Values from experiment

- GaP (F-43m, Z = 4): volume of the conventional unit cell (measured) 166 Å³
- Na14Mn2O9 (P-3, Z = 1, diffraction): volume of the conventional unit cell (measured) 360 Å³